Sr$_2$InSi$_2$ (P4/mbm) was studied in r2SCAN, where its unscreened Drude plasma frequency ħω_p equals 3.37 eV, its minimum unscreened plasma energy over polarizations equals 2.56 eV, its lowest plasmon frequency equals 12.17 eV, its solar absorptivity of the opaque material equals 49 %, its visible light transmittance of a 10 nm film equals 25 % and its spectral extent of optical hyperbolicity equals 0.00 eV.

Within HSE06, Mg$_4$Ni$_3$O$_8$ (I4/mmm) is found to have a computed band-gap energy of 2.66 eV.

Measurements on CH5BN2S (Pnma) find a volume of 11.22 Å³/atom (diffraction). Within r2SCAN+rVV10, CH$_5$BN$_2$S (Pnma) is found to have an atomic volume of 10.4 A^3/atom.

LuRuGe (Pnma) was studied in r2SCAN, where its E$_{form}$ equals -0.76 eV/atom.

Within r2SCAN shifted to the HSE06 gap, lanthanum oxybromide (P4/nmm) is found to have a threshold energy for direct absorption of 1 per micrometer of 5.95 eV, a computed E$_{onset}$ − E$_g$ of 0.65 eV, a threshold energy for direct absorption of 10 per micrometer of 6.23 eV, a direct optical absorption coefficient α at λ = 589 nm of 0.00 per μm and an ideal solar conversion efficiency of a 0.5 micron thick PV cell without phonon-assisted absorption of 0.0 %.

A N-on-O substitution (N$_{\mathrm{O}}$) in calcium metagermanate wollastonite (2i site at (0.26, 0.32, 0.27), under the growth conditions most favorable for the defect) was studied in r2SCAN with HSE06 band edges, where its formation energy E$_f$ of the defect with charge +3 for a Fermi level at the top of the valence band equals -0.99 eV, its formation energy E$_f$ of the defect with charge 0 for a Fermi level at the top of the valence band equals 2.90 eV and its formation energy E$_f$ of the defect with charge -1 for a Fermi level at the top of the valence band equals 5.71 eV.

Within HSE06 + SOC, electron carriers in Ag$_6$TaVS$_8$ (P-4m2) is found to have a thermopower S with 1e+18 carriers/cm³ at 900 K of -771 μV K⁻¹, a thermopower S with 1e+19 carriers/cm³ at 900 K of -572 μV K⁻¹, a thermopower S with 1e+20 carriers/cm³ at 900 K of -373 μV K⁻¹ and a thermopower S with 1e+21 carriers/cm³ at 900 K of -169 μV K⁻¹.

Within r2SCAN+rVV10, Im-3m Li(100) on P4/mmm Ba2Nb5O9(001) is found to have an interface separation energy of 1.93 J m-2, a d$_{min}$ (film–substrate) of 1.89 Å and a contact potential difference (CPD) of -0.0618 eV.

Within r2SCAN+U, SrMnIrO$_6$ (P312) (absolute temperature 600 K) is found to have a 50% quantile of the κ$_L$-weighted phonon frequency distribution of 68 cm⁻¹ and a 90% quantile of the κ$_L$-weighted phonon frequency distribution of 166 cm⁻¹.

Within r2SCAN+rVV10, Ba3P2S8 (P-3m1) is found to have a modulus of elasticity in shear of 22.0 GPa, a Young's modulus of 55.7 GPa, a Poisson's ratio of 0.27, a crystal density of 3.68 g/cm3, a B of 39.6 GPa and a Ranganathan–Ostoja-Starzewski anisotropy index of 0.52.

Within LDA, Hg$_3$STe$_2$ (Imm2) is found to have an atomic volume of 30.4 A^3/atom.

Within r2SCAN with HSE06 band edges, a Li-on-Ca substitution (Li$_{\mathrm{Ca}}$) in calcium thiocyanate (C2/c) (remark: further charges may be stable) is found to have an ε(0/−) − E$_v$ of 1.03 eV and an E$_c$ − ε(0/−) of 3.56 eV.